Q: What does r2SCAN give for Al3NiSiN5 in Pbam?
A: The volume is 10 Å³/atom.

Q: What does r2SCAN give for Al5Ag3S9 in P1?
A: The volume is 22 Å³/atom.

Task: estimate the optB88-vdW result for B19 PtNb.
Answer: volume 16 Å³/atom

Task: estimate the r2SCAN result for In3PO4 in P63.
Answer: volume 18 Å³/atom

Task: estimate the r2SCAN result for SnAu3Mg4 in R-3m.
Answer: volume 19 Å³/atom

Q: What does r2SCAN give for SrTa2O6 in Pbcn?
A: The volume is 13 Å³/atom.
In experiments on SrTa2O6 (Pnma), the volume is 13.12 Å³/atom (diffraction).

Task: estimate the r2SCAN result for Ga2Co2Ge in P-3m1.
Answer: volume 13 Å³/atom

Q: What does r2SCAN give for silver aluminum diselenide (AgAlSe2) in P3m1?
A: The volume is 21 Å³/atom.
Experimentally, AgAlSe2 (I-42d) has a volume of 23.83 Å³/atom (diffraction).

Task: estimate the r2SCAN result for CrV14Ti in Cmmm.
Answer: volume 14 Å³/atom

Q: What does r2SCAN+U give for TiCrLaRaO6 in F-43m?
A: The volume is 13 Å³/atom.

Q: What does r2SCAN give for ADP (NH6PO4) in I-42d?
A: The volume is 9 Å³/atom.
In experiments on NH6PO4 (P212121), the volume is 8.85 Å³/atom (diffraction).

Q: What does r2SCAN give for Ni6Ho3Ge2 in Im-3m?
A: The volume is 15 Å³/atom.